At the r2SCAN meta-GGA level, CuAl3N2S2 (space group #115) shows a mean atomic volume of 13.9 Å3/atom.
According to r²SCAN+U+rVV10, TlCuBr5 (space group #15) has a mean atomic volume of 32.1 Å3/atom.
At the HSE06+D3 level, Ba3Sc(CO3)F7 (space group #62) (no spin) shows a mean atomic volume of 15.1 Å3/atom. Experimentally, Ba3Sc(CO3)F7 (Cmcm) has a volume of 15.43 Å³/atom (diffraction).
At the rev-vdW-DF2 level, SiSbS3 (space group #148) shows a mean atomic volume of 23.3 Å3/atom.
According to MACE-MPA-0+D3(BJ) (machine-learned potential), MgAl2SnO6 (space group #164) has a mean atomic volume of 11.1 Å3/atom.
According to r2SCAN meta-GGA, Y6Ag2S (space group #14) has a mean atomic volume of 27.6 Å3/atom.
According to r2SCAN meta-GGA, NaMgH3 (space group Pnma) has a mean atomic volume of 11.0 Å3/atom. As measured, it has a volume of 11.38 Å³/atom (diffraction).
According to r2SCAN meta-GGA, Pt6Cu5Si (space group #71) has a mean atomic volume of 13.4 Å3/atom.
According to vdW-DF3-opt1, GeSb4STe6 (space group #164) has a mean atomic volume of 29.9 Å3/atom.
At the DFT (PBEsol) level, Ta4Au (space group #69) shows a mean atomic volume of 17.4 Å3/atom.
According to SevenNet-0 (machine-learned potential), Ti4NiAg (space group #65) has a mean atomic volume of 16.2 Å3/atom.
At the r2SCAN meta-GGA level, Zr2CoCu (space group #225) shows a mean atomic volume of 17.0 Å3/atom.
According to DFT (PBEsol), Y2O2Te (space group I4/mmm) has a mean atomic volume of 18.6 Å3/atom.
According to r²SCAN+D3(BJ)-ATM, Al2Si2O7 (space group C2/m) has a mean atomic volume of 9.7 Å3/atom.
According to r2SCAN meta-GGA, FeIn4Si5 (space group #156) has a mean atomic volume of 21.1 Å3/atom.
According to PET-MAD-S 1.6 (machine-learned potential), CaLaS2F (space group #129) has a mean atomic volume of 22.8 Å3/atom.
At the rVV10 level, 2H-WSe2 (+1.5% biaxial strain in the (0001) plane) shows a mean atomic volume of 22.0 Å3/atom. In experiments on unstrained WSe2 (P63/mmc), the volume is 20.15 Å³/atom (diffraction).
At the r2SCAN meta-GGA level, a random solid solution of Mo2.25V0.75B2 (space group #127) shows a mean atomic volume of 11.0 Å3/atom.
At the r2SCAN meta-GGA level, microcline (KAlSi3O8) shows a mean atomic volume of 14.0 Å3/atom.
At the r2SCAN meta-GGA level, α-Zr (space group #194) shows a mean atomic volume of 23.5 Å3/atom. Measurements on it find a volume of 23.28 Å³/atom (diffraction).
According to B3LYP, NaGaAs (space group #12) (-1% biaxial strain in the (001) plane) has a mean atomic volume of 24.1 Å3/atom.
At the r2SCAN meta-GGA level, Rh3SnB (space group I4/mcm) shows a mean atomic volume of 13.9 Å3/atom.
According to HSE06 hybrid DFT, Ba5AuZn4 (space group #123) has a mean atomic volume of 34.6 Å3/atom.
At the r2SCAN meta-GGA level, Zr5Al2C3 (space group #166) shows a mean atomic volume of 16.6 Å3/atom.